Formula, Space group, System, Functional, Remark, Result, experiment
stannite-type Cu₂ZnSiTe₄, -, "neutral Si vacancy, Si-rich", r2SCAN+rVV10, -, formation energy before relaxation 1.90 eV, -
Zr5MnRu4, P4/mmm, -, DFT-r2SCAN, -, cell volume per atom 17.6 Å^3/atom, -
SrMnF6, R-3, -, r2SCAN+U, -, effective density of states for holes at T = 300 K 9.4e+20 cm⁻³; ΔE to next VB (same spin) 0.03 eV; absolute energy difference between the majority- and minority-spin VBMs 0.32 eV, -
ZrS(001)/Cr₂AlC(0001), -, -, r2SCAN+rVV10, -, work of separation 2.86 J m-2; minimum distance across the interface d_min 2.28 Å; junction contact potential -1.32 eV, -
BaCa₃Ir, "P6₃/mmc, no. 194", 193Ir Mössbauer parameters, DFT-r2SCAN, -, isomer shift (IS) at the Ir site relative to Ir metal 1.62 mm/s, -
HfZrO4, Pc, "Sr on Hf's site next to Ti on Hf's site, an ordered alloy", DFT-HSE06, -, pairing energy for Sr_Hf²⁻ + Ti_Hf⁰ → (Sr_Hf–Ti_Hf)²⁻ (isolated defects minus complex) 0.34 eV; pairing energy for Sr_Hf²⁻ + Ti_Hf⁻ → (Sr_Hf–Ti_Hf)³⁻ (isolated defects minus complex) -0.19 eV; pairing energy for Sr_Hf²⁻ + Ti_Hf²⁻ → (Sr_Hf–Ti_Hf)⁴⁻ (isolated defects minus complex) -0.44 eV, -
Pt₂Sc₂O₇, "Fd3̄m, no. 227", at 300 K, DFT-r2SCAN, -, phonon frequency below which 50% of the heat is carried 55 cm^-1; phonon frequency below which 90% of the heat is carried 127 cm^-1, -
BaCa4Mg2, Cmmm, -, DFT-r2SCAN, -, occupation n_5p per Ba atom 6.0; centre of gravity of the occupied Ba 5p states with respect to the Fermi energy -14.52 eV, -
RbKBr₂F₂, "Cmcm, no. 63", +3% biaxial strain in the (100) plane, PBEsol+D3(BJ), -, cell volume per atom 24.7 Å^3/atom, -
GeP, "P3̄m1, no. 164", -, r2SCAN+rVV10, -, imaginary part of the dielectric constant due to interband transitions at 0.5 eV 0.02; imaginary part of the dielectric constant due to interband transitions at 0.75 eV 4.8; imaginary part of the dielectric constant due to interband transitions at 1 eV 13; imaginary part of the dielectric constant due to interband transitions at 1.25 eV 17; imaginary part of the dielectric constant due to interband transitions at 1.5 eV 24; imaginary part of the dielectric constant due to interband transitions at 2 eV 27, -
chalcopyrite AgInS2, I-42d, "(101) surface, ending in S over In and, on the other side, ending in Ag over S", DFT-r2SCAN, -, avg. surface energy γ_s 0.43 J m-2; mean tensile surface stress averaged over in-plane directions -0.1 N/m, -
Cs₂RbSbBr₆, "P2₁/c, no. 14", -, r2SCAN+rVV10, -, E_hull 33 meV/atom; E_coh 2.92 eV per atom; volumetric mass density 3.93 g/cm^3; formation energy with SOC -1.509 eV per atom, -
huntite-type GdCr₃(BO₃)₄, -, -, DFT-HSE06, -, maximum absolute site-projected moment within Gd spheres 6.91 μ_B; maximum absolute site-projected moment within Cr spheres 2.46 μ_B, -
CsBeBr₃, "C2/m, no. 12", -, r2SCAN+rVV10, -, occupation n_5p per Cs atom 6.0; band center ε_5p − E_VBM of occupied Cs states -6.38 eV; occupation n_4p per Br atom 5.4; band center ε_4p − E_VBM of occupied Br states -1.22 eV, -
Cs₂TcBr₆, "Fm3̄m, no. 225", -, r2SCAN+rVV10, -, E_form -1.37 eV per atom, -
Sc2Co3Al, P63/mmc, (10-11) surface, DFT-r2SCAN, -, WF 3.25 eV, -
TaAl₃/6H-SiC(0001̄) Schottky junction, -, -, DFT-r2SCAN, -, interface energy E_int 1.68 J m-2, -
Zr2MnIr, P4/mmm, -, DFT-r2SCAN, -, imaginary part of the dielectric constant due to interband transitions at 0.5 eV 38; imaginary part of the dielectric constant due to interband transitions at 0.75 eV 38; imaginary part of the dielectric constant due to interband transitions at 1 eV 36; imaginary part of the dielectric constant due to interband transitions at 1.25 eV 28; imaginary part of the dielectric constant due to interband transitions at 1.5 eV 24; imaginary part of the dielectric constant due to interband transitions at 2 eV 19, -
A15 V₃Rh, -, -, DFT-r2SCAN, -, colour parameter L* 86; CIE 1976 a* coordinate 0.00; CIE 1976 b* coordinate 4; C* 4, -
Mn₄O(PO₄)₂, "P2₁/c, no. 14", -, r2SCAN+U, -, mean Bader basin volume V_Bader of Mn 10.9 Å^3; mean Bader basin volume V_Bader of P 2.8 Å^3; mean Bader basin volume V_Bader of O 14.3 Å^3, -
Th2Re2Si2C, C2/m, holes, HSE06 with spin–orbit coupling, -, S at carrier concentration 1e+18 cm⁻³ and T = 900 K -15 μV K⁻¹; S at carrier concentration 1e+19 cm⁻³ and T = 900 K -14 μV K⁻¹; S at carrier concentration 1e+20 cm⁻³ and T = 900 K -9 μV K⁻¹; S at carrier concentration 1e+21 cm⁻³ and T = 900 K 40 μV K⁻¹, -
Ti₂Ir₃Zn₂, "C2/m, no. 12", -, DFT-r2SCAN, -, elastic stiffness constant C44 62.4 GPa; elastic stiffness constant C55 55.2 GPa; elastic stiffness constant C66 69.9 GPa; elastic stiffness constant C15 41.2 GPa; elastic stiffness constant C25 30.1 GPa; elastic stiffness constant C35 42.2 GPa, -
SrCu2Ga, R-3m, -, DFT-r2SCAN, -, cell volume per atom 20.7 Å^3/atom, volume 20.96 Å³/atom (diffraction)
hexagonal Li2O2, P63/mmc, -, r2SCAN+rVV10, -, shear modulus of elasticity 60 GPa; Young's modulus (Y) 146 GPa, -
LaPd5Al2, I4/mmm, -, DFT-r2SCAN, "metallic, and in good metals electrons carry most of the heat", ratio of bulk to shear moduli (K/G) 2.79; speed of longitudinal sound waves 4.61 km/s; transverse sound velocity 2.27 km/s; average sound velocity 2.55 km/s; θ_Debye 298 K; minimum phonon thermal conductivity 0.79 W/(m K), -
Fr₂MoOI₅, "I4mm, no. 107", -, PBEsol+SOC, not the ground state, net magnetization 0.11 μB/atom, -
KGa₃, "I4̄m2, no. 119", -, DFT-r2SCAN, -, ratio of bulk to shear moduli (K/G) 1.57; speed of longitudinal sound waves 4.10 km/s; transverse sound velocity 2.41 km/s; average sound velocity 2.67 km/s; θ_Debye 276 K; minimum phonon thermal conductivity 0.60 W/(m K), -
TiTe₃, "Cmcm, no. 63", -, r2SCAN+rVV10, -, density of states at the Fermi level with spin-orbit coupling 0.32 per eV per atom, -
Hg2Ru2O7, Fd-3m, -, DFT-r2SCAN, -, net magnetization 0.00 μB/atom, -
LiSr4B3N6, Im-3m, "(211) surface, ending in half a plane of N over half a plane of Sr2B2, N, half a plane of N and LiSr2B, from the bulk band edges", DFT-r2SCAN, -, surface electron affinity 1.43 eV, -
Y₂PdAs₂, "P6₃mc, no. 186", -, DFT-r2SCAN, -, cell volume per atom 22.0 Å^3/atom, -
La3Y2LuSb3As3, Cm, -, MACE-MPA-0 (machine-learned potential), -, cell volume per atom 29.5 Å^3/atom, -